| formula | space group | case | observed | functional | result |
|---|---|---|---|---|---|
| cesium monouranate (Cs2UO4) | I4/mmm, No. 139 | - | standard entropy 219.7 J/(mol K) (298.15 K, low-temperature calorimetry) | PET-OMat, harmonic, on a structure that the potential relaxed and DFT didn't | ratio of the lowest phonon gap's upper edge to its lower (1 if there is no gap) by a learned potential 1.28; zero-point energy by a learned potential 41.3 meV per atom; vibrational entropy at 298 K by a learned potential 233.1 J/(mol K) |
| SnBa3O | P63/m, No. 176 | - | - | PBEsol, quasi-harmonic to first order, at constant pressure, with the electrons' part, if any | heat capacity at constant pressure at 300 K by PBEsol 122.5 J/(mol K) |
| OsSbAs | Pmn21, No. 31 | - | - | PBEsol, harmonic, at constant volume | harmonic heat capacity at 298 K by PBEsol 70.2 J/(mol K) |
| HfCu2P2 | P-3m1 | - | - | PET-MAD, by thermodynamic integration | melting point by a universal potential 1800 K; heat of fusion by a universal potential 119.0 kJ/mol; change of volume on melting by a universal potential 3.3 % |
| Al2InNAs2 | I-4m2, No. 119 | - | - | PET-OMAD-S (machine-learned potential) | lowest optical phonon at the zone centre (negative if imaginary) 56.74 cm⁻¹; mean linear thermal expansion coefficient at 300 K 5.401 10⁻⁶/K; mean Grüneisen parameter at 300 K 0.728; heat capacity at constant pressure at 300 K 131.16 J/(mol K); entropy at 298.15 K 165.36 J/(mol K) |
| Cu3PoS3Cl | R3m, No. 160 | element: Cu | - | PBEsol, harmonic | ratio of the lowest phonon gap's upper edge to its lower (1 if there is no gap) by PBEsol 1.37; zero-point energy by PBEsol 31.2 meV per atom; vibrational entropy at 298 K by PBEsol 300.8 J/(mol K); mean frequency of Cu's vibrations by PBEsol 108 cm⁻¹; mean force constant of Cu by PBEsol 63 N/m; root-mean-square displacement of Cu along one axis at 0 K by PBEsol 0.0604 Å |
| NaHoGa4 | P-6m2 | - | - | PBEsol, quasi-harmonic to first order, at constant pressure, with the electrons' part, if any | heat capacity at constant pressure at 300 K by PBEsol 147.0 J/(mol K) |
| AcSBr | R-3m, No. 166 | - | - | r2SCAN+rVV10, harmonic, at constant volume | harmonic heat capacity at 298 K by r2SCAN 71.7 J/(mol K) |
| GaTi5Sb2 | I4/mcm, No. 140 | - | - | a learned potential, quasi-harmonic to first order, at constant pressure, on a structure that the potential relaxed and DFT didn't | heat capacity at constant pressure at 300 K by a learned potential 188.0 J/(mol K) |
| BeNa2KF5 | I4/mcm, No. 140 | element: Na | - | a learned potential, harmonic, on a structure that the potential relaxed and DFT didn't | ratio of the lowest phonon gap's upper edge to its lower (1 if there is no gap) by a learned potential 1.08; zero-point energy by a learned potential 54.0 meV per atom; vibrational entropy at 298 K by a learned potential 231.3 J/(mol K); mean frequency of Na's vibrations by a learned potential 168 cm⁻¹ |
| IrSCl | Pmmn, No. 59 | - | - | PET-MAD, harmonic (on a structure that the potential relaxed and DFT didn't) | ratio of the lowest phonon gap's upper edge to its lower (1 if there is no gap) by a learned potential 1.3; zero-point energy by a learned potential 42.3 meV per atom; vibrational entropy at 298 K by a learned potential 84.9 J/(mol K); harmonic heat capacity at 298 K by a learned potential 66.6 J/(mol K) |
| LuRbS2 | R-3m, No. 166 | - | - | PET-OMAD-S (machine-learned potential) | lowest optical phonon at the zone centre (negative if imaginary) 67.22 cm⁻¹; mean linear thermal expansion coefficient at 300 K 19.47 10⁻⁶/K; thermal expansion coefficient across the c axis at 300 K 23.41 10⁻⁶/K; thermal expansion coefficient along the c axis at 300 K 11.59 10⁻⁶/K; mean Grüneisen parameter at 300 K 1.544; heat capacity at constant pressure at 300 K 97.64 J/(mol K) |
| PtNaH3 | Pm-3m, No. 221 | - | - | PBEsol, harmonic, at constant volume | harmonic heat capacity at 298 K by PBEsol 70.0 J/(mol K) |
| cubic disodium sulfide (Na2S) | - | - | heat capacity 79 J/(mol K) (298 K), standard entropy 97.1 J/(mol K) (298 K) | GGA-PBE | mean linear thermal expansion coefficient at 300 K 26.64 10⁻⁶/K; mean Grüneisen parameter at 300 K 1.359; heat capacity at constant pressure at 300 K 73.05 J/(mol K); entropy at 298.15 K 97.47 J/(mol K) |
| Al2CuPt | P2/m, No. 10 | - | - | GGA-PBEsol | lowest optical phonon at the zone centre (negative if imaginary) 106.5 cm⁻¹; mean linear thermal expansion coefficient at 300 K 13.30 10⁻⁶/K; mean Grüneisen parameter at 300 K 2.265; heat capacity at constant pressure at 300 K 95.16 J/(mol K); entropy at 298.15 K 125.88 J/(mol K) |
| LuTlO2 | R-3m, No. 166 | - | - | r2SCAN+rVV10, harmonic | ratio of the lowest phonon gap's upper edge to its lower (1 if there is no gap) by r2SCAN 1; zero-point energy by r2SCAN 44.6 meV per atom; vibrational entropy at 298 K by r2SCAN 126.8 J/(mol K) |
| NaAlSi3O8 | P21 | element: Na | NaAlSi3O8 (low albite, P-1): heat capacity 205.1 J/(mol K) (298 K) | a learned potential, harmonic, at constant volume, on a structure that the potential relaxed and DFT didn't | harmonic heat capacity at 298 K by a learned potential 202 J/(mol K) |
| V6O13 | Fmmm | - | - | PBEsol+DMFT at 600 K | magnetic ions' share of the states at the poorer edge of the gap by DMFT, taken as 0 if there is no gap or a wide band sets it 0.0 %; electronic heat capacity coefficient by DMFT 63 mJ/(mol K²) |
| IrReSi2 | P21, No. 4 | - | - | a learned potential, quasi-harmonic to first order, at constant pressure, on a structure that the potential relaxed and DFT didn't | heat capacity at constant pressure at 300 K by a learned potential 87.6 J/(mol K) |
| w-BN | P63mc | at 16 GPa | BN (wurtzite, P63mc) at ambient pressure: linear thermal expansion coefficient 2.7 10⁻⁶/K (296 K), linear thermal expansion coefficient 2.3 10⁻⁶/K (in the basal plane, 300 K), linear thermal expansion coefficient 2.7 10⁻⁶/K (along c, 300 K), heat capacity 16.63 J/(mol K) (298 K) | PET-OMAD-S (machine-learned potential) | lowest optical phonon at the zone centre (negative if imaginary) 442.0 cm⁻¹; mean linear thermal expansion coefficient at 300 K 1.179 10⁻⁶/K; thermal expansion coefficient across the c axis at 300 K 1.012 10⁻⁶/K; thermal expansion coefficient along the c axis at 300 K 1.513 10⁻⁶/K; mean Grüneisen parameter at 300 K 0.652; heat capacity at constant pressure at 300 K 16.036 J/(mol K) |
| lithium zirconium nitride (Li2ZrN2) | P-3m1, No. 164 | - | - | r2SCAN, harmonic, at constant volume | harmonic heat capacity at 298 K by r2SCAN 88.5 J/(mol K) |
| AlB2-type HfB2 | P6/mmm | - | standard entropy 10.2 cal/(mol K) (298 K) | GGA-PBEsol | entropy at 298.15 K 41.67 J/(mol K) |
| Mn3Ca4O10 | Pbca, No. 61 | - | - | r2SCAN+U, harmonic, at constant volume | harmonic heat capacity at 298 K by r2SCAN+U 326 J/(mol K) |
| magnesium tetraboride (MgB4) | Pnma, No. 62 | - | heat capacity 70.333 J/(mol K) (powder, 298.15 K, low-temperature calorimetry) | PBEsol, quasi-harmonic to first order, at constant pressure, with the electrons' part, if any | heat capacity at constant pressure at 300 K by PBEsol 70.5 J/(mol K) |
| NiYCaH5 | I4mm, No. 107 | element: H | - | a learned potential, harmonic, at constant volume, on a structure that the potential relaxed and DFT didn't | harmonic heat capacity at 298 K by a learned potential 101.6 J/(mol K) |
| Ga2NP | P3m1, No. 156 | - | - | GGA-PBEsol | entropy at 298.15 K 91.52 J/(mol K) |
| delta-hafnium mononitride (HfN) | - | at p = 12 GPa | HfN (Fm-3m) at ambient pressure: heat capacity 40.4 J/(mol K), standard entropy 45 J/(mol K) (298 K); HfN (cubic B1, Fm-3m) at ambient pressure: linear thermal expansion coefficient 6.9 10⁻⁶/K (273 to 1273 K) | PET-OMAD-S (machine-learned potential) | mean linear thermal expansion coefficient at 300 K 7.323 10⁻⁶/K; mean Grüneisen parameter at 300 K 2.286; heat capacity at constant pressure at 300 K 38.40 J/(mol K); entropy at 298.15 K 41.54 J/(mol K) |
| fluorite-type SrCl2 | Fm-3m | - | linear thermal expansion coefficient 24.2 10⁻⁶/K (300 K, cast, smoothed values, fused quartz push-rod dilatometry), heat capacity 18.07 cal/(mol K) (α, 298 K), standard entropy 28 cal/(mol K) (298 K) | DFT-LDA | lowest optical phonon at the zone centre (negative if imaginary) 155.7 cm⁻¹; mean linear thermal expansion coefficient at 300 K 19.70 10⁻⁶/K; mean Grüneisen parameter at 300 K 1.730; heat capacity at constant pressure at 300 K 73.80 J/(mol K); entropy at 298.15 K 109.32 J/(mol K) |
| cobalt triphosphide (CoP3) | Im-3, No. 204 | - | - | r2SCAN, quasi-harmonic to first order, at constant pressure, with the electrons' part, if any | heat capacity at constant pressure at 300 K by r2SCAN 80.8 J/(mol K) |
| La4Si2Bi | I-42d, No. 122 | - | - | PBEsol, harmonic, at constant volume | harmonic heat capacity at 298 K by PBEsol 168.7 J/(mol K) |
| zinc aluminum sulfide (ZnAl2S4) | I-42m, No. 121 | - | - | r2SCAN, quasi-harmonic to first order, at constant pressure | heat capacity at constant pressure at 300 K by r2SCAN 149.8 J/(mol K) |
| orthorhombic neodymium borate (NdBO3) | - | - | - | r2SCAN, quasi-harmonic to first order, at constant pressure, with the electrons' part, if any | heat capacity at constant pressure at 300 K by r2SCAN 84.5 J/(mol K) |